- cadmium indium selenide (space group I4̄2m, No. 121): r2SCAN+rVV10 calculated least direct gap 1.20 eV; vs measured: CdIn2Se4 (β): smallest direct gap = 1.49 eV (300 K, unpolarized, absorption)
- Hf1 Ir4 Sb4 Zr3 (space group P4̄3m, No. 215): DFT (r2SCAN) density 11.22 g/cm³, energy above competing phases 0 meV/atom, cohesive energy 6.27 eV/atom
- L12 ZrIr₃: DFT (PBE) density of states within about 0.2 eV of the Fermi level 0.708 states/eV per atom, mean Fermi velocity 5.002 10⁵ m/s, shear modulus (Hill average) 153.8 GPa, Young's modulus (Hill average) 387.9 GPa, elastic constant C11 408.0 GPa, elastic constant C12 202.2 GPa
- sodium orthotantalate (space group C2/m, No. 12): hybrid DFT (HSE06) volume 14.5 Å³/atom
- Pt1 V2 (space group P4/nmm, No. 129): DFT (PBE) net moment 0.00 μB/atom
- zinc-blende ZnS (space group F-43m): PET-OMAD-S (machine-learned potential) shear modulus (Hill average) 33.33 GPa, Young's modulus (Hill average) 87.21 GPa, elastic constant C11 102.4 GPa, elastic constant C12 62.42 GPa, elastic constant C44 46.96 GPa, Poisson's ratio (Hill average) 0.308; vs measured: shear modulus = 31.2 GPa (β), Young's modulus = 74.5 GPa (zinc blende), C11 = 98.1 GPa (zinc blende), C12 = 62.7 GPa (zinc blende), C44 = 43.6 GPa (cubic, single crystal), Poisson's ratio = 0.28 (Cleartran grade)
- Al4 Fe16 Nb6 Si3 (space group I4/mmm, No. 139): DFT (r2SCAN) largest atomic moment 2.49 μB, magnetisation 0.00 T, size of the spin polarisation at Fermi level 0.0 %, lead of parallel spins over the best other order -10 meV per magnetic atom
- C3 Ta2 Zr1 (space group P3̄m1, No. 164): DFT (PBEsol) density of states within about 0.2 eV of the Fermi level 0.291 states/eV per atom, Drude plasma energy (mean over directions) 6.300 eV, Drude plasma energy (in the basal plane) 6.266 eV, Drude plasma energy (along c) 6.368 eV, resistivity times mean free path, ρλ (mean over directions) 9.963 10⁻¹⁶ Ω m², resistivity times mean free path, ρλ (in the basal plane) 10.06 10⁻¹⁶ Ω m²
- LiNbMoO6 (space group R3): DFT (r2SCAN) (remark: without LO-TO splitting) top optical phonon 953 cm-1
- Zr5BeSn3 (space group P63/mcm): DFT (r2SCAN) density 7.28 g/cm³, energy above competing phases -28 meV/atom, cohesive energy 5.29 eV/atom, states at Fermi level 0.70 per eV per atom
- layered LCO: DFT (r2SCAN) energy of formation -1.75 eV/atom; vs measured: formation enthalpy = -678.1 kJ/mol (powder, 298 K, high-temperature oxide melt drop solution calorimetry)
- tellurium dioxide (space group Fdd2, No. 43): hybrid DFT (HSE06) (remark: without LO-TO splitting) top optical phonon 789 cm-1; vs measured: TeO2 (P41212): highest zone-centre phonon = 786 cm⁻¹ (at 85 K, by Raman scattering, on a single crystal)
- C2 Hf1 Mo1 (space group P3̄m1, No. 164), on the lattice of MoVC2: DFT-LDA density of states within about 0.2 eV of the Fermi level 0.645 states/eV per atom, mean Fermi velocity 3.285 10⁵ m/s
- N6 Th3 Ti2 (space group I4/mmm, No. 139): r2SCAN, harmonic lowest optical phonon at Γ (negative if imaginary) by r2SCAN 56 cm⁻¹, highest phonon at Γ without the LO shift by r2SCAN 622 cm⁻¹, lowest phonon among the waves that double the cell (negative if imaginary) by r2SCAN 46 cm⁻¹, most imaginary phonon (negative, or 0 if there is none) by r2SCAN 0 cm⁻¹, top of the phonon spectrum by r2SCAN 829 cm⁻¹, mean phonon frequency by r2SCAN 309 cm⁻¹
- Hg1 Rb2 S2 (space group I4/mmm, No. 139): DFT (r2SCAN) density 3.81 g/cm³, energy above competing phases -67 meV/atom, cohesive energy 2.58 eV/atom
- Co4 Nb1 Sc1 (space group F4̄3m, No. 216): DFT (PBEsol) density 8.30 g/cm³, states at Fermi level 1.29 per eV per atom
- Li2NiAl2O5 (space group Cm): DFT (r2SCAN) net moment 0.20 μB/atom
- KCu2VSe4 (space group Ama2): DFT (PBE) density 4.31 g/cm³, energy above competing phases -4 meV/atom, cohesive energy 3.68 eV/atom
- ordered Mg₀.₅Cd₀.₅Pt (space group P4/mmm, No. 123): phonons alone in r2SCAN, at 300 K mean free path of electrons at 300 K in r2SCAN 32.9 nm
- Ba3PtO (space group Cmcm), (001) surface: r2SCAN+rVV10 surface energy 0.46 J/m2
- O1 Sb2 Te2 (space group C2/m, No. 12), 2D slab, 1 layer: SevenNet-l3i5+D3(BJ) (machine-learned potential) cleavage energy 0.47 J/m2
- B2 N4 Sm3 (space group Immm, No. 71): DFT (PBE) shear modulus 94 GPa, Young's modulus 234 GPa
- Mg1 O5 Sn2 (space group Cmcm, No. 63): r2SCAN+rVV10 volume 12.9 Å³/atom
- Nb1 S2 Sn1 (space group P6̄m2, No. 187): DFT (PBEsol) phonon-limited resistivity at 300 K 25.1 μΩ cm